DFT results

At the DFT-r2SCAN level, BaNi2Rh (Pmmn) shows a resistivity times mean free path along worst axis of 162 ×10⁻¹⁶ Ω m². At the r²SCAN+rVV10 with HSE06 band edges level, NbSi$_2$ (0001) [P6$_2$22] deposited on GeO$_2$ (10$\bar{1}$0) [P3$_1$21] (remark: this method failed a lab check: a barrier's change between two metals on one substrate) shows an electron barrier of 1.33 eV and a hole barrier of 4.10 eV. According to r²SCAN+rVV10 shifted to the HSE06 gap, triclinic (NH$_4$)$_2$Mo$_4$O$_{13}$ has a refractive index at 589 nm (at 16° from b) of 2.07, a refractive index at 589 nm (at 9° from a) of 2.10 and a refractive index at 589 nm (nearly perpendicular to the ab plane) of 2.12. According to r²SCAN + spin-orbit coupling, holes in SrCaSb (I4/mmm) (remark: The undoped crystal's own electrons and holes change the coefficient by 10 μV/K or more up to 10¹⁸ per cm³ at 300 K, up to 10²⁰ at 600 K and up to 10²¹ at 900 K, and the second set's often at heavier doping and lower temperature too. Those values, of which some even have their sign reversed, hang on the gap, and on giving electrons and holes the same relaxation time. r2SCAN usually makes a gap too narrow) has a Seebeck coefficient at 900 K (doping 1e+18 per cm³) of -197 μV/K, a Seebeck coefficient at 900 K (doping 1e+19 per cm³) of -188 μV/K and a Seebeck coefficient at 900 K (doping 1e+21 per cm³) of 132 μV/K. At the r²SCAN+rVV10 level, R-3m RbLuO2(10-14) on P63/mmc WSe2(0001), fit 2 shows a work of separation of 0.356 J/m², a shortest distance across of 3.36 Å and an interface dipole of -0.694 eV. At the r²SCAN+rVV10 level, Ba2(C2HO4)2(C2O4)·2H2O (P21/c) shows a mean electron effective mass of 3.80 electron masses. According to DFT-r2SCAN, the Mn$_2$Fe$_3$(041) surface (Cmme) has a surface energy of 2.0 J/m². According to DFT-HSE06, B$_2$AsP (P$\bar{4}$m2) has a calculated least direct gap of 1.99 eV. According to DFT-r2SCAN, potassium heptafluoroprotactinate(V) (C2/c) has an energy above hull of 0.0 meV/atom, a cohesive energy of 5.19 eV/atom, a density of 4.81 g/cm³ and a formation energy with spin-orbit coupling of -3.779 eV/atom. At the DFT-PBEsol level, ordered HgS0.25Se0.25Te0.5 (I-42m, No. 121) (-1.2% uniaxial strain along [110]) shows a calculated band gap of 0.0 eV. At the DFT-HSE06 level, chalcopyrite magnesium silicon arsenide shows a calculated smallest direct gap of 1.844 eV. Experimentally, MgSiAs2 (I-42d) has a band gap of 1.83 eV. At the DFT-HSE06 level, C$_4$H$_4$O$_3$N$_2$ (P$\bar{1}$) shows a calculated least direct gap of 3.76 eV and a calculated band gap with spin-orbit coupling of 3.65 eV.